Measured properties

| composition | cell volume V, experimental |
|---|---|
| TlAlF4 (TlAlF4 type, P4/mmm, Z = 1) | 83.24 Å³, or 13.87 Å³ per atom |
| CuB2O4 (I-42d, Z = 12, single crystal, 298 K, single-crystal X-ray diffraction) | 744.1 Å³, or 8.86 Å³ per atom |
| Mg2Si (β (antifluorite), Fm-3m, Z = 4, precipitate in Al alloy matrix) | 256 Å³, or 21.34 Å³ per atom |
| GeTe (rhombohedral, R3m, hexagonal axes, 6 atoms per cell) | 159.5 Å³, or 26.58 Å³ per atom |
| PrBi2BrO4 (P4/mmm, Z = 1, diffraction) | 143.1 Å³, or 17.89 Å³ per atom |
| Cs3Sb2Cl9 (P-3m1, Z = 1) | 471.5 Å³, or 33.68 Å³ per atom |
| IrO2 (P42/mnm, 6 atoms per cell, diffraction) | 64.11 Å³, or 10.68 Å³ per atom |
| SrMnBi2 (tetragonal layered AMnBi2 type, I4/mmm, Z = 4, 300 K, powder x-ray diffraction) | 480.6 Å³, or 30.04 Å³ per atom |
| MgMnO3 (R-3, hexagonal axes, Z = 6, powder neutron diffraction) | 290.4 Å³, or 9.68 Å³ per atom |
| Ta5Ge3 (D8_8, P63/mcm, 16 atoms per cell) | 262.1 Å³, or 16.38 Å³ per atom |
| CePdTl (P-62m, Z = 3) | 211 Å³, or 23.44 Å³ per atom |
| InS (Pnnm, Z = 4, diffraction) | 186.3 Å³, or 23.29 Å³ per atom |